Measurements on unstrained Hf3S5Se (alloy, P-3m1) find a band gap of 1.73 eV (300 K, optical absorption edge).
Task: estimate the HSE06+D3 result for Hf₃S₅Se (space group #8) (shear strain of +2.25% between the [010] and [100] directions).
Answer: computed band gap 1.66 eV

Task: estimate the PBEsol result for Au₃InSb₂ (space group #63).
Answer: computed band gap 0.00 eV

In experiments on unstrained NiTi (phase not stated), the band gap is 0 eV (metallic, no gap).
Task: estimate the r2SCAN result for B33 NiTi (space group Cmcm) (-1.5% biaxial strain in the (001) plane, other dimensions held).
Answer: computed band gap 0.00 eV

Q: What does HSE06 give for RbCoVSe₃ (space group #11)?
A: The computed band gap is 1.09 eV.

Task: estimate the GAM result for CdSnSe (space group #156).
Answer: computed band gap 0.43 eV

Q: What does HSE06 give for TlBaTeBr (space group R-3m)?
A: The computed band gap is 2.35 eV.

Task: estimate the r²SCAN+rVV10 result for Cs₂CdSiSe₄ (space group #70).
Answer: computed band gap 2.75 eV

Task: estimate the r²SCAN+rVV10 result for BaCa3Pt (space group Pmn21).
Answer: computed band gap 0.00 eV